Simulation summary

Tl3BSe3 in P21/m, Tl on Se's site, site 2e at 0.31 0.25 0.55; r²SCAN+rVV10 with HSE06 band edges (remark: further charges may be stable); (+/3+) CTL above the VBM 0.46 eV; (+/3+) CTL below the CBM 0.77 eV; (0/+) CTL above the VBM 1.14 eV; (0/+) CTL below the CBM 0.10 eV
K2LiLuBi2 in Ibam; r²SCAN+rVV10; unsigned quadrupole coupling constant (QCC) of Li 0.050 MHz; highest nuclear quadrupole resonance frequency of lithium 0.029 MHz; electric field gradient Vzz at Lu -8.91 ×10²¹ V/m²; EFG asymmetry (Lu) 1; unsigned quadrupole coupling constant (QCC) of Lu 752 MHz; highest nuclear quadrupole resonance frequency of lutetium 144 MHz
SbXeF7 in P21/c; hybrid DFT (HSE06); calculated minimum direct energy gap 4.69 eV; calculated fundamental gap including spin–orbit effects 4.47 eV; calculated minimum direct band gap with spin-orbit coupling 4.47 eV
cubic GaAs(110) covered by β-W(110); r²SCAN+rVV10 with HSE06 band edges (remark: this method failed a lab check: a barrier's change between two metals on one substrate); n-type Schottky barrier height 0.52 eV; p-type Schottky barrier height 0.79 eV [experimental value: W on GaAs: Schottky barrier for electrons 0.77 eV (298 K, corrected for thermionic-field emission, current-voltage)]
CeAuSi in P6_3mc, no. 186; DFT (r2SCAN); largest local spin magnetic moment μ_spin 0.683 μB
RhIr2 in P4/mmm, no. 123; DFT (r2SCAN); DOS at EF with SOC 0.97 per eV per atom; atomization energy per atom with SOC 6.03 eV per atom
Pd2B in Pnnm, -1.2% biaxial strain in the (100) plane; r²SCAN-L; V/N 13 Å³/atom [experimental value: unstrained Pd2B (Pnnm): volume 12.47 Å³/atom (diffraction)]
Mn3V2Si3O12 in P-1, no. 2; r²SCAN+U shifted to the HSE06 gap; refractive index n for 589 nm light polarised at 59° to the c axis 1.87; index of refraction at 21° to the b-axis for a wavelength of 589 nm 1.88; 589 nm refractive index along an indicatrix axis inclined at 19° to a 1.89
Cu2ZnSnSeS3 in P1, no. 1; hybrid DFT (HSE06); calculated bandgap 1.2 eV
SrYNi2As2 in P-3m1, no. 164; DFT (r2SCAN); bulk modulus B 93 GPa
K4Ta3BiO12 in Im-3m; DFT (PBEsol); V/N 13 Å³/atom
Cs2KNaOAt2 in Immm, no. 71; hybrid DFT (HSE06); calculated bandgap 2.4 eV
Fm-3m NbC(100) on F-43m BAs(100); r²SCAN+rVV10 with HSE06 band edges (remark: this method failed a lab check: a barrier's change between two metals on one substrate); n-type Schottky barrier height 1.47 eV; p-type Schottky barrier height 0.281 eV
Mg2Ga2SeS4 in P-3m1, no. 164, vacancy on the magnesium sublattice (VMg), growth conditions most conducive to defect formation; r²SCAN+rVV10 with HSE06 band edges; E_f(q = +2, EF = E_VBM) 1.44 eV; E_f(q = +1, EF = E_VBM) 2.29 eV; E_f(q = 0, EF = E_VBM) 1.97 eV; E_f(q = -1, EF = E_VBM) 2.36 eV; E_f(q = -2, EF = E_VBM) 2.80 eV
YbAu(210) slab in Pnma, no. 62, outermost layer Au, subsurface Yb; DFT (r2SCAN); E_surf 0.8 J m-2
Cu2HgSnTe3Se in Cm, no. 8; r²SCAN+rVV10; bulk modulus B 54 GPa
Mg5Sn6 in Immm, no. 71; DFT (r2SCAN); real relative permittivity (n² − k²) at 633 nm -23; ε2 at 633 nm 4.3
ScZrTaO6 in P-31c, no. 163; SevenNet-0 (machine-learned potential) (remark: without LO-TO splitting); highest optical phonon frequency at Γ 684 cm-1
Ge, nitrogen–antimony complex (NGe–SbGe); DFT (r2SCAN); complex binding energy for (N_Ge–Sb_Ge) (q = 0) formed from N_Ge (q = -1) + Sb_Ge (q = +1) (positive means attraction) 1.06 eV
AgSF6 in Fm-3m, no. 225; MS1; enthalpy of formation -1.2 eV per atom
Ag2Nb(S2)(P2S6) in Pnma, no. 62; revPBE+D3; a-axis length 11.853 angstrom; b lattice parameter 26.408 angstrom; c 6.571 angstrom [experimental value: a = 12.219, b = 26.372, c = 6.752 Å (diffraction, on the paper's own axes)]
LaRh3P2 in C2/m, no. 12; DFT (r2SCAN); elastic constant C11 279 GPa; elastic constant C12 116 GPa; elastic constant C13 134 GPa; elastic constant C22 253 GPa; elastic constant C23 134 GPa; elastic constant C33 246 GPa
CsKNi(CN)4 in C2/c, no. 15; DFT (r2SCAN); unsigned quadrupole coupling constant (QCC) of K 1.67 MHz; highest nuclear quadrupole resonance frequency of potassium 0.900 MHz; electric field gradient Vzz at Ni -4.81 ×10²¹ V/m²; EFG asymmetry (Ni) 0.09; unsigned quadrupole coupling constant (QCC) of Ni 18.8 MHz; highest nuclear quadrupole resonance frequency of nickel 9.43 MHz
Rb2ReBr4F2 in C2/m, no. 12; r²SCAN+rVV10; electron effective mass along b 9.2 mₑ; electron effective mass at 3° from the c axis 12 mₑ
CsAuSe in Cmcm, no. 63; r²SCAN and r²SCAN+rVV10; wavenumber of the highest-lying longitudinal polar phonon 240 cm-1
L12 TiRh3; WC; density of states within about 0.2 eV of the Fermi energy 0.927 states/eV per atom; Fermi velocity averaged over the Fermi surface 4.039 10⁵ m/s
Sr2MnSO6 in Fm-3m, no. 225; DFT (PBEsol) (remark: not the ground state); V/N 11 Å³/atom
CdHgC2N4 in P-3m1, no. 164, superlattice with a 3 + 3 repeat; MS-PBEl; directional harmonic mean hole mass ⟨1/mh*⟩⁻¹ 1.585 mₑ
cubic TbHg(110) grown on hexagonal Ru(10-11), coincidence cell 4; r²SCAN+rVV10; work of separation 3.73 J m-2; shortest nearest-neighbour distance across the interface 2.65 angstrom; ΔΦ (TbHg relative to Ru) -1.36 eV
CaBiO3 in R3, no. 146, negative charge carriers (e⁻); r²SCAN + spin-orbit coupling (remark: The electrons are so heavy that they may hop rather than move in bands, which the calculation assumes); thermopower S with 1e+18 carriers/cm³ at 900 K -826 uV/K; thermopower S with 1e+19 carriers/cm³ at 900 K -627 uV/K; thermopower S with 1e+20 carriers/cm³ at 900 K -428 uV/K; thermopower S with 1e+21 carriers/cm³ at 900 K -226 uV/K
Mg2Au3Ag3 in Immm, no. 71; DFT (PBEsol); wavenumber of the lowest-lying optical phonon at the Brillouin zone centre (negative if imaginary) 21.49 cm-1
C7H8IN in P2_12_12_1, no. 19; r²SCAN+rVV10; unsigned quadrupole coupling constant (QCC) of I 1724 MHz; highest nuclear quadrupole resonance frequency of iodine 517 MHz